DFT results

Hf2TiN2 [R-3m], on the lattice of Hf2ZrN2; r2SCAN+rVV10; density of electronic states g(E) within roughly 0.2 eV on either side of the Fermi level 0.437 states/eV per atom
CaNbF₆ [#2]; r2SCAN and HSE06; high-frequency dielectric constant ε∞ 1.92; phonon contribution to the static permittivity 3.43; real part of the refractive index 1.39; double refraction 0.008; sub-bandgap reflectance 0.026; electronic part of the polarisability (αel) 8.45 Å³ per formula unit
Cu(111) (Fm3̄m)/IrF₃(0001) (R3̄c) interface; r2SCAN+rVV10; smallest cross-interface atomic separation 2.01 angstrom
NbW₄Mo₅ [#123]; HSE06; calculated Eg 0.00 eV
Hf₄ZrN₅ [#160]; r2SCAN with the coupling to phonons; electronic specific heat coefficient γ calculated with r2SCAN 16.23 mJ/(mol K²)
ordered Mg₀.₅Zn₀.₅Se [#122], missing Se atom (v_Se); r2SCAN+rVV10 with HSE06 band edges; ZPL energy for electron capture by the +1 charge state 1.67 eV; Franck–Condon shift for electron capture at charge +1 1.17 eV; average phonon energy for electron capture in charge state +1 16 meV; lower limit of the Huang-Rhys parameter for electron capture at q = +1 75.1; classical electron capture barrier ΔEb (initial charge +1) 0.05 eV
AcAgSeS [#166]; r2SCAN+rVV10; mh* (ab plane) 1.6 m_0; hole effective mass along c 1.6 m_0
CaLaAgSe₃ [#11]; HSE06; calculated maximum gap around the Fermi energy 1.617 eV; calculated electronic gap between occupied and empty levels 1.617 eV
Rb2Pu3O8(SeO3)2 [P-1]; r2SCAN+U; Rb 4p electron count per atom (filled states) 6.0; centre of gravity of the occupied Rb 4p states with respect to the top of the valence band -9.00 eV; Pu 6d electron count per atom (filled states) 1.6; centre of gravity of the occupied Pu 6d states with respect to the top of the valence band -3.71 eV; Pu 5f electron count per atom (filled states) 4.8; centre of gravity of the occupied Pu 5f states with respect to the top of the valence band -2.04 eV
Ca₂Pd₄ZnSn₃ [#115]; r2SCAN; Pd 4d electron count per atom (filled states) 9.4; Pd 4d-band center vs. EF (occupied states) -3.34 eV; Zn 3d electron count per atom (filled states) 10; Zn 3d-band center vs. EF (occupied states) -7.36 eV; Sn 5s electron count per atom (filled states) 1.5; Sn 5s-band center vs. EF (occupied states) -7.70 eV
ErS₂ [#129]; r2SCAN+SOC (remark: The undoped crystal's own electrons and holes change the coefficient by 10 μV/K or more up to 10²⁰ per cm³ at 300 K, up to 10²¹ at 600 K and up to 10²¹ at 900 K, and the second set's often at heavier doping and lower temperature too. Those values hang on the overlap, and on giving electrons and holes the same relaxation time. r2SCAN can close a real gap); intrinsic thermopower at 300 K 1 μV/K; intrinsic thermopower at 600 K 1 μV/K; intrinsic thermopower at 900 K 1 μV/K
rock-salt NiO; r2SCAN+U, at 300 K with vibrations; volume per atom 9.3 Å^3/atom; vs experimental value: volume = 9.08 Å³/atom (diffraction)